Compound, Space group, System, Theory, Volume per atom [Å^3/atom], experiment
monoclinic Ag3In(PO4)2, "C2/m, monoclinic", -, DFT (r2SCAN), 12.6, -
Ni9Te2S4, P321, -, DFT (r2SCAN), 14.6, -
monoclinic C2H6BaN4O5, "P21/c, monoclinic", -, r²SCAN+rVV10, 10.3, "volume 10.72 Å³/atom (200 K, diffraction)"
rhombohedral Ta2AlC, "R3m, rhombohedral", -, DFT (r2SCAN), 14.3, -
trigonal calcium iron arsenide (CaFe2As2), "P-3m1, trigonal", -, DFT (r2SCAN), 19.6, -
cubic antiperovskite Ca3AuN, -, -, DFT (r2SCAN), 22.2, volume 22.42 Å³/atom (diffraction)
monoclinic Sr2FeHfO6, "C2/m, monoclinic", -, r²SCAN+U, 12.6, -
monoclinic Y6C2O2N, "C2/m, monoclinic", -, DFT (r2SCAN), 16.7, -
rhombohedral HgSnF6, "R-3, rhombohedral", -, DFT (PBEsol), 15.8, -
Sc2Ti2O7, Fd-3m, -, r²SCAN+rVV10, 10.6, -
cubic Y4RhIn, "F-43m, cubic", -, DFT (r2SCAN), 26.7, -
Cd2Hg2STe3, P3m1, -, DFT (r2SCAN), 32.9, -
trigonal YSi3O2, "P-3m1, trigonal", -, DFT (r2SCAN), 16.4, -
orthorhombic ScMgAg4, "Cmmm, orthorhombic", -, DFT (r2SCAN), 18.2, -
rhombohedral Ti2V2C3, "R3m, rhombohedral", -, DFT (PBEsol), 10.4, -
orthorhombic RuTeS, "Pnma, orthorhombic", -, r²SCAN+rVV10, 20.1, -
trigonal ZrTa2Rh9, "P-3m1, trigonal", +1% uniaxial strain along [11-20], hybrid DFT (HSE06), 14.5, -
Zr6Sn2Si, P-62m, -, DFT (r2SCAN), 21.9, -
Ta3Al5, Cmmm, -, DFT-LDA, 15.7, -
antifluorite dipotassium selenide, -, -, DFT (PBEsol), 36.7, volume 37.69 Å³/atom (diffraction)
1T-palladium diselenide, -, +2% uniaxial strain along [0001], SCAN, 20.6, unstrained PdSe2 (Pbca): volume 21.20 Å³/atom (diffraction)
tetragonal Nb8Mn, "I4/mmm, tetragonal", -, DFT (PBEsol), 16.7, -
Co2NiPd6, C2/m, -, DFT (r2SCAN), 13.9, -
tetragonal Ge3Te, "P4/mmm, tetragonal", -, DFT (r2SCAN), 22.8, -
tetragonal Rh2MoO6, "P42/mnm, tetragonal", -, r²SCAN+U, 10.7, volume 10.68 Å³/atom (diffraction)
tetragonal CaSnN2, "I-42d, tetragonal", -, hybrid DFT (HSE06), 15.8, -
V2O3(OH), Pm, -, r²SCAN+U, 9.1, -
tetragonal Cu2HgSnS4, "I-42m, tetragonal", -0.8% uniaxial strain along [100], MACE-MPA-0 (machine-learned potential), 21.9, -
C40 VSi2, P6222, +1% uniaxial strain along [0001], DFT (PBEsol), 12.5, unstrained VSi2 (P6422): volume 12.82 Å³/atom (diffraction)
Sc2Zr2FeRuCo2, I4mm, +1.2% biaxial strain in the (001) plane, DFT (r2SCAN), 16.1, -
tetragonal Co4Ni3Pt3Cu2, "I4/mmm, tetragonal", -, PET-OMat-S (machine-learned potential), 12.3, -
tetragonal RbVN2, "I-42d, tetragonal", -, r²SCAN+rVV10, 16.8, -